DFT results

At the r2SCAN+rVV10 level, HfNi₂Se₃ (P2₁/m) shows a calculated Eg^SOC of 0.00 eV. At the HSE06 level, a random alloy of Sc₂S₁.₁Se₁.₉ (Fddd) shows a calculated Eg^SOC of 1.48 eV, a calculated direct band gap of 1.61 eV and a calculated bowing constant of the band gap of 0.27 eV. At the HSE06 level, a random alloy of ZrO₀.₁₅₂Se₁.₈₄₈ (P3̄m1) shows a calculated Eg^SOC of 1.03 eV, a smallest vertical energy gap at the Brillouin-zone points calculated of 2.11 eV, a calculated bowing constant of the band gap of 3.11 eV and a SOC-corrected bandgap bowing parameter of 3.26 eV. According to HSE06, RbTe₆ (C2/c) has a calculated Eg^SOC of 0.00 eV. At the r2SCAN+rVV10 level, ordered Rb₀.₇₅K₀.₂₅TlCl₂ (R3̄m) shows a calculated Eg^SOC of 3.73 eV. At the r2SCAN level, As₄HfNi₃PdTiZr (Pm) shows a calculated Eg^SOC of 0.00 eV. At the HSE06 level, O₆P₂Sb (Cmcm) shows a calculated Eg^SOC of 0.00 eV. At the r2SCAN level, CoPd₉Pt₂ (P4/mmm) shows a calculated Eg^SOC of 0.00 eV. At the HSE06 level, Bi₂Mg₂Zn (P3m1) shows a calculated Eg^SOC of 0.00 eV. At the HSE06 level, Hg₂SSn (P2₁/m) shows a calculated Eg^SOC of 0.00 eV. According to HSE06, a random alloy of CaSe₀.₇₅Mo₀.₂₅O₄ (I4₁/a) has a calculated Eg^SOC of 5.34 eV. At the HSE06 level, a random alloy of Al₀.₁₀₉Ga₀.₈₉₁As (F4̄3m) shows a calculated Eg^SOC of 1.40 eV and a calculated bowing constant of the band gap of 0.18 eV. According to dielectric-dependent hybrid r2SCAN, GeP₂Zn (I4̄2d) has a calculated energy gap including spin-orbit interaction of 1.90 eV. Measurements on GeP2Zn (I-42d) find a band gap of 2.0 eV (single crystal, absorption edge and electroreflectance). At the r2SCAN level, FeRh₉W₂ (P4/mmm) shows a calculated Eg^SOC of 0.00 eV. According to r2SCAN, PtRh₅Te₈ (F4̄3m) has a calculated Eg^SOC of 0.00 eV. According to r2SCAN+rVV10, AuBr₅La₄ (C2/m) has a calculated Eg^SOC of 0.00 eV. According to HSE06, AsBiPd₂ (R3̄m) has a calculated Eg^SOC of 0.00 eV. According to r2SCANh, HgZn15Ta8N24 (P1) has a calculated Eg^SOC of 3.20 eV, a mass per unit volume of 8.05 g cm⁻³ and an energy above the lowest-energy combination of other phases of 45 meV atom⁻¹. According to r2SCAN, B₆OsTm₂ (Pbam) (remark: 4f levels left out) has a calculated Eg^SOC of 0.00 eV. At the r2SCAN+rVV10 level, S₈Tl₄TmY₃ (R3̄m) (remark: 4f levels left out) shows a calculated Eg^SOC of 1.51 eV. At the HSE06 level, AgC₃₂Co₈Li₇O₃₂ (R3m) shows a calculated Eg^SOC of 4.21 eV. According to r2SCAN, Ir₂RhTi₄ (R3̄m) has a calculated Eg^SOC of 0.00 eV. According to HSE06, ordered Cu₂Cd₀.₅Zn₀.₅SnS₄ (P4̄2m) has a calculated Eg^SOC of 1.13 eV. At the r2SCAN+rVV10 level, Ta2CTe2 (R-3m) shows a calculated Eg^SOC of 0.00 eV. According to HSE06, a random alloy of Y₄.₅Sc₁.₅WO₁₂ (R3̄) has a calculated Eg^SOC of 4.57 eV. According to r2SCANh, Zn4Be12PoSe15 (Cm) has a calculated Eg^SOC of 2.47 eV, a mass per unit volume of 4.83 g cm⁻³ and an energy above the lowest-energy combination of other phases of 56 meV atom⁻¹. According to r2SCAN, AsGaHf₄N₂ (P6̄m2) has a calculated Eg^SOC of 0.00 eV. According to r2SCAN, IrRhTi (P6₃/mmc) has a calculated Eg^SOC of 0.00 eV. According to r2SCAN, Na2LaPaS4 (P2/m) has a calculated Eg^SOC of 0.00 eV. At the HSE06 level, Ag₂SbSe₂Te (Cmc2₁) shows a calculated Eg^SOC of 0.00 eV. According to r2SCAN, La₄Pd₃Pt (Pmm2) has a calculated Eg^SOC of 0.00 eV. At the r2SCAN level, AuInSn (P4₂/mmc) shows a calculated Eg^SOC of 0.00 eV.